First-principles data

formula, symmetry, case, functional, remark, result, expt.
PdHg2Cs3F9, P-3m1, -, r2SCAN meta-GGA, -, energy above hull (E_hull) 7 meV atom⁻¹; cohesive energy per atom 3.17 eV per atom; density 6.47 g/cm³; formation energy per atom including spin-orbit coupling -2.168 eV per atom, -
HfGe, Immm, -, r2SCAN meta-GGA, -, bulk modulus K 110 GPa, -
ZnPd4Ti4, I4/mmm, -, r2SCAN meta-GGA, -, lightness in the CIE L*a*b* color space 77; CIELAB a* 1; CIE 1976 b* coordinate 0.00; chroma in the CIE L*a*b* colour space 1, -
Ga7CuSr2, P-4m2, -, r2SCAN meta-GGA, -, density 5.97 g/cm³, -
CoCu2YRa2O7, Pmmm, -, HSE06 hybrid DFT, -, calculated minimum direct band gap 1.69 eV; calculated band-gap energy (incl. SOC) 1.68 eV, -
Se, C2/c, -, rev-vdW-DF2, -, volume 29 Å^3/atom, Se (P21/c): volume 30.28 Å³/atom (diffraction)
GaScF6, Fm-3m, -, r2SCAN meta-GGA, -, stiffness coefficient c11 277 GPa; stiffness coefficient c12 29.3 GPa; stiffness coefficient c44 25.9 GPa, -
Ag4K2S3, C2/m, "Fe replacing Ag, site 4i at 0.49 0 0.62", r²SCAN with HSE06 band edges, further charges may be stable, "zero-phonon energy for hole capture at a centre of charge +1 0.44 eV; relaxation energy E_rel (hole capture, initial charge +1) 0.38 eV; average vibrational quantum for hole capture by a center of charge +1 22 meV; Huang–Rhys factor (lower bound) for hole capture in the +1 charge state 17.1; classical NMP hole-capture barrier (initial charge state +1) 0.00 eV", -
Sn2Ca5N6, C2/m, -, r2SCAN meta-GGA, -, elastic shear modulus 40.3 GPa; Young's modulus (Y) 104 GPa; lateral contraction ratio ν 0.29; density 4.03 g/cm³; bulk modulus 80.4 GPa; A^U 0.72, -
C17H11LaO11, P-1, -, r²SCAN+rVV10, -, in-plane m_e* 14 mₑ; m_e* (DOS) 8.2 mₑ; CB effective density of states at 300 K 5.9e+20 cm⁻³; energy difference between the first and second conduction bands 0.01 eV; hole effective mass m_p* 14 mₑ; in-plane hole mass 12 mₑ, -
CaPt3Ga2, P6/mmm, -, SevenNet-0 (machine-learned potential), -, second-order elastic constant C44 33.96 GPa; polycrystalline Poisson's ratio ν (Hill average) 0.390; polycrystalline P-wave velocity 4.072 km s⁻¹; transverse elastic wave velocity in the polycrystal 1.729 km s⁻¹; Θ_D (elastic) 220.4 K, -
RbKP2F8, C2, -, DFT (PBEsol), -, lowest q = 0 optical phonon frequency ν_opt (minus sign if imaginary) 47.34 cm^-1; one-third of the trace of the high-frequency dielectric tensor 2.097; polarization-averaged long-wavelength refractive index 1.448, -